Simulation summary

Al1 Ba2 Nb1 O6 (space group #225), +2% [111] uniaxial strain / r2SCAN / unit-cell parameter a 8.010 Å / crystallographic density D$_{x}$ 6.342 g/cm³ / average nearest-neighbor distance ⟨d$_{NN}$⟩ 2.154 Å / shortest Al nearest-neighbour distance 1.986 Å / distance from aluminum to the furthest atom in its first coordination sphere 1.986 Å / mean strain normal to the load axis -0.364 %
O4 Pb3 (space group #55), +1.5% [010] uniaxial strain / r2SCAN / unit-cell parameter a 6.934 Å / lattice parameter b 10.10 Å / cell length c 3.438 Å / crystallographic density D$_{x}$ 9.460 g/cm³ / average nearest-neighbor distance ⟨d$_{NN}$⟩ 2.231 Å / shortest O nearest-neighbour distance 2.172 Å [experimental value: unstrained O4 Pb3 (P42/mbc): density 9.1 g/cm³ (298 K)]
C2H18CdN2O12S2 (space group P-1), +0.8% biaxial strain in the (001) plane / HSE06+D3 / unit-cell parameter a 6.921 Å / lattice parameter b 7.277 Å / cell length c 7.326 Å / crystallographic density D$_{x}$ 2.203 g/cm³ / average nearest-neighbor distance ⟨d$_{NN}$⟩ 1.176 Å / shortest O nearest-neighbour distance 0.979 Å [experimental value: C2H18CdN2O12S2 (P-1): a = 6.911, b = 7.306, c = 7.363 Å (single crystal, 293 K, single-crystal X-ray diffraction, on the paper's own axes)]
spinel ZnMn$_{2}$O$_{4}$ / B3LYP / unit-cell parameter a 5.743 Å / cell length c 9.434 Å [experimental value: a = 5.75, c = 9.17 Å (hetaerolite)]
2H-SnS2 (space group P-3m1), Te substituting for S, 1 in 18 / r2SCAN+D3(BJ) / unit-cell parameter a 3.683 Å / cell length c 6.044 Å / average distance from the dopant site to its 3 nearest neighbors 2.849 Å / per-atom volume change ΔV/V$_{0}$ 3.168 %
La3CuO2S3 (space group Pnma) / revPBE+D3 / unit-cell parameter a 13.909 Å / lattice parameter b 3.894 Å / cell length c 12.368 Å [experimental value: a = 14.032, b = 3.934, c = 12.521 Å (diffraction, on the paper's own axes)]
Ag1 Cu3 Ir1 (space group #8), (001) biaxial strain, ε = +3.6% / r2SCAN / unit-cell parameter a 4.809 Å / lattice parameter b 2.777 Å / cell length c 10.54 Å / crystallographic density D$_{x}$ 11.72 g/cm³ / average nearest-neighbor distance ⟨d$_{NN}$⟩ 2.580 Å / shortest Ag nearest-neighbour distance 2.709 Å
Ge1 Hf2 (space group #140), substitutional lithium impurity at the germanium site (LiGe), 1 out of 8 / r2SCAN / unit-cell parameter a 6.615 Å / cell length c 5.277 Å / average distance from the dopant site to its 10 nearest neighbors 2.797 Å / per-atom volume change ΔV/V$_{0}$ 0.257 %